rock-salt KI: calculated and measured properties

Cohesive energy
- calculated, r²SCAN: 2.76 eV/atom
- calculated, GGA-PBE: 2.59 eV/atom
- calculated, diffusion Monte Carlo on cohesion (with LDA's fixed nodes): 2.88 eV/atom
- calculated, r²SCAN+rVV10: 2.88 eV/atom
- lab: 125.1 kcal/mol, or 2.712 eV per atom

Poisson's ratio
- calculated, LDA: 0.302
- calculated, LAK: 0.289
- calculated, HSE: 0.27
- calculated, GGA-PBEsol: 0.285
- calculated, revPBE+D3: 0.282
- calculated, SevenNet-0 (machine-learned potential): 0.376
- calculated, GGA-PBE: 0.274
- calculated, rVV10: 0.295
- calculated, r²SCAN: 0.273
- calculated, vdW-DF2: 0.278
- calculated, optB88-vdW: 0.283
- calculated, PBE0: 0.27
- calculated, PBE+D3(BJ): 0.287
- calculated, MS2: 0.275
- lab: 0.3

LO phonon
- calculated, GGA-PBE: 127 cm⁻¹
- calculated, r²SCAN+D3: 142 cm⁻¹
- calculated, HSE06+D3: 149 cm⁻¹
- calculated, r²SCANh: 137 cm⁻¹
- calculated, HSE: 131 cm⁻¹
- calculated, revPBE: 118 cm⁻¹
- calculated, GGA-PBEsol: 135 cm⁻¹
- calculated, r²SCAN+D4: 139 cm⁻¹
- calculated, r²SCAN0: 137 cm⁻¹
- calculated, RPBE: 117 cm⁻¹
- calculated, LDA: 146 cm⁻¹
- calculated, PBE0: 131 cm⁻¹
- calculated, revPBE+D3: 140 cm⁻¹
- calculated, r²SCAN: 137 cm⁻¹
- lab: 138 cm⁻¹ (derived from TO frequency and measured dielectric constants, Lyddane-Sachs-Teller relation)
- lab: 139 cm⁻¹ (rock-salt, single crystal, from assignment of second-order Raman spectra)
- lab: 141 cm⁻¹ (at 77 or 295 K)

Transverse speed of sound
- calculated, BEEF-vdW: 1.48 km/s
- calculated, GGA-PBE: 1.381 km/s
- calculated, TPSS: 1.347 km/s
- calculated, rVV10: 1.46 km/s
- calculated, vdW-DF-cx: 1.41 km/s
- calculated, r²SCAN+D3: 1.49 km/s
- calculated, LDA: 1.455 km/s
- calculated, r²SCAN: 1.465 km/s
- calculated, PET-OMAD-S+D3(BJ) (machine-learned potential): 1.359 km/s
- calculated, SevenNet-0 (machine-learned potential): 1.016 km/s
- calculated, GGA-PBEsol: 1.384 km/s
- calculated, PBE+D3: 1.42 km/s
- calculated, LAK: 1.53 km/s
- calculated, vdW-DF3-opt2: 1.47 km/s
- lab: 1.371 km/s (NaCl structure, polycrystal, derived from elastic constants and density, VRH average)
- lab: 1.387 km/s (rock salt, single crystal, 298 K, Hill average of single-crystal constants, ultrasonic pulse)
- lab: 1.382 km/s (rock salt, single crystal, 295 K, Hill average of single-crystal constants, ultrasonic pulse)

Band gap
- calculated, LDA: 3.87 eV
- calculated, GW (G0W0 from PBEsol): 6.14 eV
- calculated, HSE: 5.03 eV
- calculated, GW (G0W0 from LDA): 5.99 eV
- calculated, revPBE+D3(BJ): 4.25 eV
- calculated, MS2: 4.67 eV
- calculated, TASK, on the r²SCAN+rVV10 structure: 7.15 eV
- calculated, GGA-PBEsol: 3.86 eV
- calculated, GW (G0W0 from PBE): 6.16 eV
- calculated, RPBE: 4.03 eV
- calculated, r²SCANh: 5.13 eV
- calculated, r²SCAN: 4.58 eV
- calculated, HSE06, on the r²SCAN+rVV10 structure: 5.01 eV
- calculated, GW (G0W0 from r²SCAN): 6.57 eV
- lab: 6.3 eV
- lab: 6.0 eV (rocksalt)
- lab: 6.1 eV
- lab: 6.2 eV (rocksalt)

Entropy at 300 K
- calculated, GGA-PBEsol: 106.8 J/(K mol KI)
- calculated, PET-OMAD-S (machine-learned potential): 109.8 J/(K mol KI)
- calculated, GGA-PBE: 109.8 J/(K mol KI)
- calculated, LDA: 101.5 J/(K mol KI)
- lab: 106 J/(mol K) (standard entropy, 298 K)
- lab: 106.32 J/(mol K) (standard entropy, 298.15 K)